First-principles data

Q: What does optB86b-vdW give for FeCu₂Zn₄ (I4/mmm)?
A: The net magnetization is 0.29 Bohr magnetons per atom.

Q: What does r²SCAN give for Sc₃IrSi₃ (Pnma)?
A: The net magnetization is 0.00 Bohr magnetons per atom.

Task: estimate the r²SCAN result for VFe₁₄Co (Cmmm).
Answer: net magnetization 2.21 Bohr magnetons per atom

Task: estimate the r²SCAN result for Y₅In₃ (P6₃/mcm).
Answer: net magnetization 0.00 Bohr magnetons per atom

Q: What does r²SCAN give for cubic NpPd₃?
A: The net magnetization is 0.00 Bohr magnetons per atom.

Task: estimate the r2SCAN+U result for NiScTeO₆ (P4₂nm).
Answer: net magnetization 0.00 Bohr magnetons per atom

Q: What does r²SCAN give for CaCSbF (C2/m)?
A: The net magnetization is 0.00 Bohr magnetons per atom.

Q: What does r²SCAN give for copper(II) metaarsenite (CuAs₂O₄) (P4₂/mbc)?
A: The net magnetization is 0.14 Bohr magnetons per atom.
When it is measured, the net moment is 0.15 μB/atom (at 1.85 K, by SQUID magnetometry, on randomly oriented crystals).

Task: estimate the r2SCAN+U result for La2CoRhO6 (P21/c).
Answer: net magnetization 0.40 Bohr magnetons per atom

Task: estimate the r²SCAN result for MgBe₂Se₃ (Cc).
Answer: net magnetization 0.00 Bohr magnetons per atom

Q: What does r²SCAN give for FeCoGe2 (P21)?
A: The net magnetization is 0.00 Bohr magnetons per atom.

Task: estimate the PBEsol result for Y₂Mo₂O₇ (Fd-3m) (uniaxially strained by +1.6% along [001], zero transverse strain).
Answer: net magnetization 0.36 Bohr magnetons per atom

Task: estimate the r²SCAN result for B20 manganese monosilicide (P2₁3) (+1% axial strain in the [001] direction).
Answer: net magnetization 1.03 Bohr magnetons per atom
In experiments on unstrained MnSi (P213), the saturation moment per atom is 0.2 μB (magnetization measurement).

Q: What does r²SCAN give for VCrGa (I4mm)?
A: The net magnetization is 0.00 Bohr magnetons per atom.

Task: estimate the r²SCAN result for Fe₄P₃ (C2/m).
Answer: net magnetization 0.00 Bohr magnetons per atom

Task: estimate the r²SCAN result for spinel cobalt ferrite (Fd-3m) (remark: doubtful: two programs disagree under PBEsol).
Answer: net magnetization 1.86 Bohr magnetons per atom
As measured, CoFe2O4 (Fd-3m) has a saturation moment per atom of 0.543 μB.

Q: What does r²SCAN give for Mn₃Bi₂Sb (P6₃/mmc)?
A: The net magnetization is 1.94 Bohr magnetons per atom.

Q: What does vdW-DF-cx give for Ru₂CoNi₂Al₃ (R3m)?
A: The net magnetization is 0.30 Bohr magnetons per atom.

Task: estimate the AM05 result for the (001) surface plane of AgCuF₃ (Pnma) (thickness t = 5.5 Å) (remark: doubtful).
Answer: net magnetization 0.00 Bohr magnetons per atom

Q: What does HSE06 give for Ba2La3Ti3NbO15 (P3c1)?
A: The net magnetization is 0.00 Bohr magnetons per atom.

Task: estimate the r²SCAN result for RbNb₃O₈ (P2₁/m).
Answer: net magnetization 0.00 Bohr magnetons per atom

Q: What does WC give for VZn₂ (P6/mmm) (in the VCu₂ lattice)?
A: The net magnetization is 0.38 Bohr magnetons per atom.

Q: What does r²SCAN give for BaIr4Si4 (I4/m)?
A: The net magnetization is 0.00 Bohr magnetons per atom.

Task: estimate the r²SCAN result for Ta₂CoAl₃ (P6₃/mmc).
Answer: net magnetization 0.00 Bohr magnetons per atom